Within r2SCAN, Ti3PdAl4 (space group No. 123) is found to have a principal EFG component V_zz at the Pd site of 5.96 ×10²¹ V/m², an asymmetry parameter of the electric field gradient at Pd of 0.00, a Pd quadrupolar coupling constant C_Q (absolute value) of 95.1 MHz and a highest Pd NQR frequency of 28.5 MHz. Ba2SrIrO6 (space group No. 12) (at T = 300 K) was studied in r2SCAN, where its a-axis κ_ph within one 100 nm crystallite equals 1.0 W m-1 K-1, its intragrain lattice thermal conductivity along b for a grain size of 100 nm equals 0.95 W m-1 K-1 and its single-grain lattice thermal conductivity κ_l (c axis, 100 nm grain) equals 1.0 W m-1 K-1. SrZn3Al4 (space group No. 123) was studied in r2SCAN, where its wavelength of the dip in R(λ) equals 720 nm and its R_min at the reflectivity dip equals 48 %. Within HSE06 with spin–orbit coupling, holes in Bi2Te3 (space group No. 160) is found to have a highest power factor normalised by the relaxation time at 300 K of 15 ×10¹⁰ W/(m K² s), a highest power factor normalised by the relaxation time at 600 K of 43 ×10¹⁰ W/(m K² s) and a highest power factor normalised by the relaxation time at 900 K of 70 ×10¹⁰ W/(m K² s). Ca2Au2Al3 (space group No. 12) was studied in r2SCAN, where its partial DOS of Ca 3d states at E_F per eV and Ca atom equals 0.51, its partial DOS of Au 5d states at E_F per eV and Au atom equals 0.10 and its partial DOS of Al 3p states at E_F per eV and Al atom equals 0.49. Within r²SCAN+U+rVV10, Co2SnO5 (space group No. 14) (spin polarisation off) is found to have a volume per atom of 9.7 A^3/atom. Zr_Y in YCoGe (space group No. 129) (substitution level 1/8) was studied in PBEsol, where its DOS near E_F (about ±0.4 eV) equals 0.909 states/eV per atom. Gd2Co7-type La2Co7 was studied in r2SCAN, where its volume scaling exponent of the magnetic moment equals 0.78 and its K equals 110 GPa. Na3LiPtO4 (space group No. 8) was studied in r²SCAN+rVV10 (remark: doubtful: a missing or small moment may come from starting with too little spin, or none), where its DOS near E_F (about ±0.4 eV) equals 0.718 states/eV per atom. Ti4Ni2As3 (space group No. 38) was studied in r2SCAN, where its bare conduction-electron plasma energy E_p equals 1.85 eV, its smallest principal Drude plasma energy ħω_p equals 1.48 eV, its lowest-energy plasmon equals 20.18 eV, its solar absorptance of an opaque sample equals 46 %, its luminous transmittance of a 10 nm thick film equals 26 % and its hyperbolic window width equals 0.00 eV. Within r²SCAN+rVV10, a-Ge13Sb33Te54 (remark: a learned potential made the glass) is found to have a density of 5.818 g/cm3, a Young's modulus E of 22.825 GPa, a mean coordination number of 2.783, a mean bond length of 2.857 angstrom and a formation energy per atom of 0.024 eV per atom. Within r2SCAN, AuSi4Sb2 (space group No. 12) (biaxially strained by -2% in the (001) plane) is found to have a volume per atom of 21.1 A^3/atom. 2H-CuAlO2 (space group No. 194) was studied in PBEsol (remark: without LO-TO splitting), where its highest Γ-point phonon frequency equals 835 cm⁻¹. As measured, CuAlO2 (delafossite, R-3m) has a highest zone-centre phonon of 767 cm⁻¹ (powder, Raman spectroscopy). Within PBE, Heusler Pd2HfAl is found to have a longitudinal velocity of sound of 4.15 km/s, a shear-wave speed of 1.33 km/s and a Θ_D of 177 K. In the lab, it shows a Debye temperature of 182 K (polycrystal, calorimetric, T³ term of the low-temperature heat capacity). The (010) face of WRu3 (space group No. 25) (top layer 2 Ru, then WRu) was studied in r2SCAN, where its work function equals 4.58 eV. Within strained cells' levels (r²SCAN, without spin-orbit coupling), Ag2BeGeSe4 (space group No. 82) is found to have a valence-band deformation potential of 2.2 eV. Within r2SCAN, ScPdAuGa (space group No. 216) is found to have a ΔH_f of -0.74 eV per atom. Within r²SCAN+rVV10, a-Si42N53O5 (mass density 2.909 g cm⁻³) (remark: a learned potential made the glass) is found to have an isochoric specific heat capacity from harmonic phonons at 100 K of 0.160 kJ/(kg K), an isochoric specific heat capacity from harmonic phonons at 150 K of 0.316 kJ/(kg K), an isochoric specific heat capacity from harmonic phonons at 200 K of 0.464 kJ/(kg K), an isochoric specific heat capacity from harmonic phonons at 250 K of 0.595 kJ/(kg K), an isochoric specific heat capacity from harmonic phonons at 300 K of 0.705 kJ/(kg K) and an isochoric specific heat capacity from harmonic phonons at 400 K of 0.867 kJ/(kg K). Cs3H2F (space group No. 71) (external pressure of 1.5 GPa) was studied in HSE06, where its theoretical VBM–CBM gap equals 3.77 eV. Within r²SCAN+rVV10 and r²SCAN, CH3N4NaO2 (space group P21/c) is found to have a hole Fröhlich parameter α_h of 9.59 and a mean LO phonon frequency ω_LO of 54 meV. Within HISS, AgCuIn4 (space group P4/mmm) is found to have a theoretical VBM–CBM gap of 0.00 eV. AlPO3Se (space group P1) was studied in SevenNet-l3i5 (machine-learned potential), where its ΔH_f equals -2.00 eV per atom. TaFe2Rh (space group No. 123) was studied in r2SCAN, where its average Bader volume of Ta equals 13.2 Å^3, its average Bader volume of Fe equals 12.0 Å^3 and its average Bader volume of Rh equals 17.1 Å^3. MnAl10 (space group Fd-3m) was studied in r²SCAN with spin–orbit coupling, where its spin magnetisation equals 0.12 T. LaNi2Sb2 (space group P4/nmm) was studied in r2SCAN, where its interband part of Im ε(ω) at a photon energy of 3 eV equals 11 and its interband part of Im ε(ω) at a photon energy of 5 eV equals 8.9. PdIn2 (space group No. 140) was studied in r2SCAN, where its lowest optical phonon frequency at Γ (imaginary shown as negative) equals 73.43 cm⁻¹. Within HSE06, the S 2p3/2 core level of CuAu-ordered CuInS2 (space group P-4m2) is found to have an E_B measured from E_VBM of 161.25 eV. Ti2PtAl (space group Immm) was studied in r2SCAN, where its Fermi-level DOS including spin-orbit effects equals 0.64 per eV per atom and its cohesive energy E_c including the spin-orbit interaction equals 5.28 eV per atom. a tetragonal InGaP2(112) [zincblende (110)]/cubic Cu3NbS4(110) junction was studied in r²SCAN+rVV10, where its shortest interatomic distance across the interface equals 2.19 angstrom. CoV2S4 (space group No. 12) was studied in r2SCAN, where its shear elastic modulus equals 55.7 GPa, its elastic modulus equals 136 GPa, its negative ratio of transverse to axial strain equals 0.22, its density equals 4.24 g/cm3, its K equals 79.5 GPa and its A_U equals 0.32. Within r2SCAN, GdRuGa3 (space group No. 221) is found to have an interband part of Im ε(ω) at a photon energy of 3 eV of 12 and an interband part of Im ε(ω) at a photon energy of 5 eV of 11. a trigonal CaCd2P2(10-11)/trigonal La2O2Se(01-11) junction was studied in r²SCAN+rVV10, where its work of interfacial separation equals 1.15 J m-2, its shortest interatomic distance across the interface equals 2.34 angstrom and its interfacial dipole equals 0.609 eV.